Calculated properties

When ScAlO3 (space group P21/m) is calculated with DFT-PBEsol, the frequency of the lowest Γ-point optical mode (negative values denote imaginary frequencies) is 120.8 cm^-1, the average high-frequency dielectric constant is 3.569, the mean coefficient of linear thermal expansion at room temperature is 4.782 10⁻⁶/K, the Grüneisen γ(300 K) is 0.901, the C_P(T = 300 K) is 88.05 J/(mol K) and the standard entropy at 298.15 K is 71.75 J/(mol K). Experimentally, ScAlO3 (Pnma) has a linear thermal expansion coefficient of 9 10⁻⁶/K (283 to 1373 K, high-temperature X-ray powder diffraction). When tetragonal As2 Ba1 Mg2 (space group I4/mmm) is calculated with PET-OMAD-S (machine-learned potential), the frequency of the lowest Γ-point optical mode (negative values denote imaginary frequencies) is 59.06 cm^-1, the mean coefficient of linear thermal expansion at room temperature is 13.58 10⁻⁶/K, the CTE perpendicular to c at room temperature is 11.73 10⁻⁶/K, the α_c at room temperature is 17.29 10⁻⁶/K, the Grüneisen γ(300 K) is 1.081 and the C_P(T = 300 K) is 118.65 J/(mol K). We ran DFT-PBEsol on BeSe (space group P42/mnm) and found that its frequency of the lowest Γ-point optical mode (negative values denote imaginary frequencies) is 37.91 cm^-1, its C_P(T = 300 K) is 39.98 J/(mol K) and its standard entropy at 298.15 K is 45.36 J/(mol K). We ran DFT-PBEsol on SrPtO3 (space group Cmcm) and found that its frequency of the lowest Γ-point optical mode (negative values denote imaginary frequencies) is 103.4 cm^-1, its mean coefficient of linear thermal expansion at room temperature is 7.216 10⁻⁶/K, its Grüneisen γ(300 K) is 1.318, its C_P(T = 300 K) is 98.10 J/(mol K) and its standard entropy at 298.15 K is 101.05 J/(mol K). When tetragonal Be1 Cu2 S4 Si1 (space group I-42m) is calculated with DFT-PBEsol, the frequency of the lowest Γ-point optical mode (negative values denote imaginary frequencies) is 105.4 cm^-1, the mean coefficient of linear thermal expansion at room temperature is 6.989 10⁻⁶/K, the Grüneisen γ(300 K) is 0.949, the C_P(T = 300 K) is 168.40 J/(mol K) and the standard entropy at 298.15 K is 193.92 J/(mol K). When tetragonal As2 In3 Sb1 (space group I-4m2) is calculated with PET-OMAD-S (machine-learned potential), the frequency of the lowest Γ-point optical mode (negative values denote imaginary frequencies) is 40.75 cm^-1, the mean coefficient of linear thermal expansion at room temperature is 5.710 10⁻⁶/K, the Grüneisen γ(300 K) is 0.623, the C_P(T = 300 K) is 144.18 J/(mol K) and the standard entropy at 298.15 K is 248.10 J/(mol K). When orthorhombic Ge3 O8 Sn1 (space group Cmmm) is calculated with PET-OMAD-S (machine-learned potential), the frequency of the lowest Γ-point optical mode (negative values denote imaginary frequencies) is 105.9 cm^-1, the mean coefficient of linear thermal expansion at room temperature is 5.614 10⁻⁶/K, the Grüneisen γ(300 K) is 1.176, the C_P(T = 300 K) is 216.2 J/(mol K) and the standard entropy at 298.15 K is 186.7 J/(mol K). When CuAu-ordered CuInS2 is calculated with PET-OMAD-S (machine-learned potential), the frequency of the lowest Γ-point optical mode (negative values denote imaginary frequencies) is 59.94 cm^-1, the mean coefficient of linear thermal expansion at room temperature is 6.656 10⁻⁶/K, the Grüneisen γ(300 K) is 0.793, the C_P(T = 300 K) is 92.12 J/(mol K) and the standard entropy at 298.15 K is 136.08 J/(mol K).